First-principles data

- C5 Ca4 Ni2 Rh1 [C2/m, No. 12]: DFT-r2SCAN 450 nm reflectance 35 %, 550 nm reflectance 39 %, 633 nm reflectance 40 %, 650 nm reflectance 40 %
- AgMgF6 [P-1], at 300 K: DFT-r2SCAN lattice thermal conductivity 6.0 W/m·K, isotopically pure lattice thermal conductivity 6.0 W/m·K, lattice thermal conductivity at a grain size of 100 nm 4.8 W/m·K, lattice component of thermal diffusivity 2.1 mm²/s, isochoric volumetric heat capacity 2.81 MJ/(m³ K), heat-capacity-weighted anharmonic linewidth-to-frequency ratio in percent 3.0
- Ag1 Al1 Ba1 [P2₁/c, No. 14]: DFT-r2SCAN imaginary part of the interband dielectric function at 0.5 eV 55, imaginary part of the interband dielectric function at 0.75 eV 40, imaginary part of the interband dielectric function at 1 eV 34, imaginary part of the interband dielectric function at 1.25 eV 30, imaginary part of the interband dielectric function at 1.5 eV 21, imaginary part of the interband dielectric function at 2 eV 13
- As1 Rh1 Ti1 [F4̄3m, No. 216]: DFT-r2SCAN me* (DOS) 1.4 mₑ, 300 K effective density of conduction-band states NC 4.2e+19 cm⁻³, spacing of the two lowest CBs 0.27 eV, hole eff. mass 0.79 mₑ, hole DOS mass mdh 2.6 mₑ, hole effective density of states (Nv) at 300 K 1e+20 cm⁻³
- Te1 Zn1 [F4̄3m, No. 216], Zrᵢ migration, zinc-blende, q = +1, unpaired electrons: 3: DFT-HSE06 (remark: The search reached its limit of time before it had tried every likely hop, so a lower path is likelier than usual; If the spin changes on the way, to 1 unpaired electrons, the barrier in r2SCAN could be as low as 1.38 eV) migration barrier for 3D diffusion 2.12 eV
- In1 Pd2 Sr5 [I4/mcm, No. 140]: DFT-r2SCAN modulus of elasticity in shear 15.5 GPa, E 39.7 GPa, transverse contraction ratio 0.28, theoretical density 4.70 g/cc, hydrostatic bulk modulus 29.8 GPa, universal anisotropy factor AU 0.63
- ordered Ba₀.₅Sr₁.₅Zn [P4mm, No. 99]: DFT-r2SCAN cohesive energy Ec 1.86 eV/atom, theoretical density 3.78 g/cc
- Se1 Sn1 [Fmm2, No. 42], at 3 GPa: r²SCAN+rVV10 density of states N(E) averaged over approximately EF ± 0.2 eV 0.160 states/eV per atom, mean carrier speed at the Fermi energy 5.837 10⁵ m/s
- ordered Mg₀.₇₅Zn₀.₂₅O [Cm, No. 8], at 600 K: DFT-r2SCAN phonon frequency below which 50% of the heat is carried 104 cm⁻¹, phonon frequency below which 90% of the heat is carried 295 cm⁻¹
- CdSO4·H2O [P21/c]: DFT-r2SCAN me* (DOS) 0.52 mₑ, 300 K effective density of conduction-band states NC 9.5e+18 cm⁻³, spacing of the two lowest CBs 1.74 eV, hole eff. mass 2.9 mₑ, hole DOS mass mdh 2.7 mₑ, hole effective density of states (Nv) at 300 K 1.1e+20 cm⁻³
- Al3 C3 Tm1 [P6₃/mmc, No. 194]: DFT-HSE06 high-frequency dielectric constant 9.07, n 3.01, linear birefringence 0.160, electronic zero-frequency reflectivity R(0) 0.251, αe 14.9 Å³ per formula unit
- film of Rb₂CaH₄(001) [I4/mmm] on AgAlTe₂(110) [I4̄2d]: r²SCAN+rVV10 with HSE06 band edges Ev(Rb₂CaH₄) - Ev(AgAlTe₂) -1.15 eV, Ec(Rb₂CaH₄) - Ec(AgAlTe₂) 1.32 eV
- BaPbF6 [R-3]: DFT-r2SCAN cell volume per atom 15.1 Å^3/atom [experiment: BaPbF6 (R-3m): volume = 15.08 Å³/atom (diffraction)]
- B2 Co1 Ga1 O6 [R3̄, No. 148]: r²SCAN+U vibrational free energy at 50 K 108 meV atom⁻¹, vibrational free energy at 100 K 108 meV atom⁻¹, vibrational free energy at 200 K 104 meV atom⁻¹, vibrational free energy at 298 K 95 meV atom⁻¹, vibrational free energy at 600 K 40 meV atom⁻¹, vibrational free energy at 1000 K -82 meV atom⁻¹
- Ag1 Ca2 O6 Ru1 [R3, No. 146], at 600 K: DFT-r2SCAN wavenumber below which modes carry 50% of the heat in a polycrystal with 100 nm grains 65 cm⁻¹, wavenumber below which modes carry 90% of the heat in a polycrystal with 100 nm grains 173 cm⁻¹
- Ni1 O8 Pb2 Pu1 [Cmmm, No. 65]: r²SCAN+U energy above the convex hull 63 meV atom⁻¹, theoretical density 8.69 g/cc, formation enthalpy with spin-orbit coupling -1.601 eV/atom
- N2 V3 Zn1 [P6₃/mmc, No. 194]: DFT-PBEsol calculated band gap 0.00 eV
- ScIr7 [Fm-3m]: DFT-r2SCAN shortest Ir–Ir bond length 2.74 Å, dNN(Sc–Ir) 2.74 Å
- Sb1 Sc2 Te1 [P6₃/mmc, No. 194]: r²SCAN+rVV10 DOS(EF) 0.61 per eV per atom
- Co2 Pd1 Ti1 [P4/mmm, No. 123]: DFT-r2SCAN single-crystal elastic constant C11 281 GPa, single-crystal elastic constant C12 156 GPa, single-crystal elastic constant C13 128 GPa, single-crystal elastic constant C33 230 GPa, single-crystal elastic constant C44 140 GPa, single-crystal elastic constant C66 108 GPa
- N1 Na1 Sn1 [P6₃mc, No. 186]: r²SCAN+rVV10 cell volume per atom 17.2 Å^3/atom [experiment: volume = 17.44 Å³/atom (220 K, diffraction)]
- Ge1 Rh1 V6 [Pm3̄, No. 200]: DFT-r2SCAN bulk modulus 213 GPa
- Cr2 Mo1 Se4 Te2 [P3m1, No. 156], at 4.5 GPa: PBEsol+DMFT (remark: not the ground state) calculated band gap 0.00 eV
- FrNaTe [P4/nmm]: r²SCAN+rVV10 energy above the convex hull 0.0 meV atom⁻¹, theoretical density 5.09 g/cc, formation enthalpy with spin-orbit coupling -1.199 eV/atom
- InSnF5 [Immm]: DFT-r2SCAN first-order pressure coefficient of the electronic gap -82.8 meV/GPa, calculated volumetric deformation potential of the energy gap 5.29 eV, calculated change in the smallest direct energy gap per unit volumetric strain 2.42 eV, hydrostatic bulk modulus 64.0 GPa
- Zr–W–Si metallic glass (67 at.% Zr, 21 at.% W and 12 at.% Si): DFT-r2SCAN (remark: a learned potential made the glass) mass per unit volume 8.34 g/cc
- Al3 Fe6 Si2 V1 [Cmmm, No. 65], +0.8% uniaxial strain along [001]: DFT-r2SCAN cell volume per atom 11.0 Å^3/atom
- H1 Mg1 Na3 O8 P2 [P1̄, No. 2], holes in the valence band: HSE06+SOC S (300 K, doping 1e+18 cm⁻³) 699 μV/K, S (300 K, doping 1e+19 cm⁻³) 501 μV/K, S (300 K, doping 1e+20 cm⁻³) 305 μV/K, S (300 K, doping 1e+21 cm⁻³) 125 μV/K
- Br2 Cl5 Mn2 Rb3 [I4/mmm, No. 139], at 300 K: r²SCAN+U+rVV10 lattice thermal conductivity 0.91 W/m·K, isotopically pure lattice thermal conductivity 0.91 W/m·K, lattice thermal conductivity at a grain size of 100 nm 0.81 W/m·K, lattice component of thermal diffusivity 0.65 mm²/s, isochoric volumetric heat capacity 1.41 MJ/(m³ K), heat-capacity-weighted anharmonic linewidth-to-frequency ratio in percent 7.9
- Ag3 O12 V4 [C2, No. 5]: DFT-r2SCAN magnetic moment per atom 0.05 μ_B/atom
- Ag1 Cu2 Sb1 Se4 [I4̄2m, No. 121]: DFT-r2SCAN density of states N(E) averaged over approximately EF ± 0.2 eV 0.096 states/eV per atom, Voigt–Reuss–Hill shear modulus 18.66 GPa, VRH-averaged elastic modulus E 50.71 GPa, elastic constant C11 75.23 GPa, elastic constant C12 53.07 GPa, elastic constant C13 51.90 GPa
- Ag1 F6 Pd1 [Cc, No. 9]: DFT-r2SCAN single-crystal elastic constant C46 -4.7 GPa